Computed values

KCuAsO4 [I-4, tetragonal] by DFT-r2SCAN => NV (300 K) 8e+20 cm^-3, E(VB) − E(VB−1) in the spin channel of the valence-band maximum 0.00 eV, energy spacing ΔE between the α- and β-spin valence-band tops 0.32 eV
KHBr2 [R-3m] by rSCAN (remark: doubtful: it includes the strain energy of another functional's geometry) => enthalpy of formation -1.20 eV per atom
Sc3MgZn4 [I4/mmm, tetragonal] by DFT-r2SCAN => electrical resistivity along the a axis at 300 K 26 uOhm cm, ρ (I ∥ c) at 300 K 23 uOhm cm
Ag2Ga13 [R-3m] by DFT-r2SCAN => Im ε_inter at ħω = 0.5 eV 107, Im ε_inter at ħω = 0.75 eV 81, Im ε_inter at ħω = 1 eV 63, Im ε_inter at ħω = 1.25 eV 50, Im ε_inter at ħω = 1.5 eV 45, Im ε_inter at ħω = 2 eV 38
Cu2MnSiS3Se [Cm], at 2.5 GPa by PBEsol+DMFT => maximum dynamically screened moment of a d shell in the paramagnetic state 4.778 μB, max. instantaneous d moment 4.801 μB
Fe3Ni [P4/mmm] by DFT-r2SCAN => g(EF) 0.56 per eV per atom
K2Zn(NH2)4 [P-1, triclinic] by DFT-r2SCAN => nearest-neighbour N–H distance 1.02 Å, nearest-neighbour Zn–N distance 2.04 Å, nearest-neighbour K–N distance 2.79 Å
C4H12Br4FeP [F-43m, cubic], at 0.5 GPa by HSE06+D3 => theoretical bandgap 3.14 eV
Cu6TaNbS8(100) surface [P-4m2, tetragonal], a half-occupied layer of Cu2S2 termination above CuNbS2, Cu2S2 and CuTaS2, from the bulk band edges by DFT-HSE06 => CBM depth below vacuum 2.87 eV
Sr13Ir2 [P-1, triclinic] by DFT-r2SCAN => bulk modulus B0 13 GPa
LaCrTe3 [Pnma] by r²SCAN+rVV10 => bulk modulus B0 61 GPa
wurtzite GaAs by SCAN => atomic volume 22.7 A^3/atom [experiment: GaAs (F-43m): volume = 22.59 Å³/atom (diffraction)]
Mg3Cu3In [R-3m, rhombohedral] by DFT-r2SCAN (remark: doubtful) => DOS within ~0.2 eV of EF 0.307 states/eV per atom
K2AuPuO6 [I4/mmm, tetragonal] by DFT-r2SCAN => formation energy relative to the convex hull 41 meV atom⁻¹, energy of cohesion 4.32 eV per atom, ρ 6.60 g cm⁻³, ΔEf with SOC -1.846 eV per atom
In3GaPAs3 [P1, triclinic], point defect Sb(As) (next to 4 In), 1 in 12 by DFT-r2SCAN => energy of substitution 0.66 eV
LiAcPt2Sn2 [P-3m1, trigonal] by DFT-r2SCAN => reflectivity for light of wavelength 450 nm 37 %, reflectivity for light of wavelength 550 nm 43 %, reflectivity for light of wavelength 633 nm 60 %, reflectivity for light of wavelength 650 nm 62 %
FeSi-type RuSi [P213] by DFT-HSE06 (remark: without LO-TO splitting) => highest phonon wavenumber at q = 0 (without LO–TO splitting) 459 1/cm
pucherite (BiVO4), point defect Vac(V) by r²SCAN with HSE06 band edges (remark: further charges may be stable) => number of unpaired spins in charge state +3 2, number of unpaired spins in charge state +2 1, number of unpaired spins in charge state +1 0.00, number of unpaired spins in charge state -1 2, number of unpaired spins in charge state -5 0.00
Tl3PaGe2Te6 [C2/m, monoclinic] by r²SCAN+rVV10 => mean Bader charge on thallium atoms 0.45 e, mean Bader charge on protactinium atoms 1.85 e, mean Bader charge on germanium atoms 0.51 e, mean Bader charge on tellurium atoms -0.70 e
BeCN2 [Pbcm, orthorhombic] by DFT-HSE06 => theoretical bandgap 2.63 eV
In0.25Al0.75N/GaN heterostructure, strained to GaN (10−10) by HSE06 with spin–orbit coupling => theoretical energy gap of GaN 3.222 eV
Zr3AuO [Cmcm, orthorhombic] by DFT-r2SCAN => average Bader volume per Zr atom 16.1 Å3, average Bader volume per Au atom 28.4 Å3, average Bader volume per O atom 10.7 Å3
Y3Co13Al2 [Cmmm], u: 6.9, double counting: fixed, bands: r2scan, kelvin: 600 by r²SCAN+DMFT at 600 K with U = 6.9 eV and a fixed double counting, paramagnetic => DMFT gap in the paramagnetic phase 0.0 eV, maximum single-axis long-lived local moment of the paramagnetic phase from DMFT 0.75 μB, largest instantaneous local magnetic moment along one axis from DMFT 1.55 μB
ScGeTe3 [P-31m, trigonal] by rev-vdW-DF2 => theoretical bandgap 0.30 eV
ZrTi5Ga2O2 [Amm2, orthorhombic] by PBEsol+DMFT => maximum dynamically screened moment of a d shell in the paramagnetic state 0.184 μB, max. instantaneous d moment 1.617 μB, quasiparticle mass enhancement 1.215
GeP2Se6 [R3, rhombohedral], at 300 K by r²SCAN+rVV10 => 50% thermal conductivity accumulation frequency at 100 nm grain size 40 1/cm, 90% thermal conductivity accumulation frequency at 100 nm grain size 82 1/cm
CaZn2 [P63/mmc, hexagonal], Pd at infinite dilution by DFT-r2SCAN (remark: it replaces Zn; with a chemical potential of -0.34 eV for the replaced atom) => impurity solution energy relative to its pure element -1.41 eV
As2Se3 [C2/m], self-trapped hole by r²SCAN+rVV10 (remark: no self-trapped carrier was found) => energy gain of the trapped state over the delocalized state 0.00 eV
GeSi3O8 [P3221, trigonal], point defect Al(Ge) by r²SCAN with HSE06 band edges (remark: further charges may be stable) => emission FWHM at 300 K for electron capture in charge state 0 0.85 eV
W2B contact on BP(001) by DFT-r2SCAN => interfacial energy γ 2.26 J/m²
Ba2BiCdO6(101) surface [I4/m, tetragonal] by DFT-r2SCAN => γ_surf 0.43 J/m²
La2AgZn7 [P-4m2] by DFT-r2SCAN => electron occupation of the 3d subshell per zinc atom 10, mean energy of the filled zinc 3d states measured from the Fermi level -7.30 eV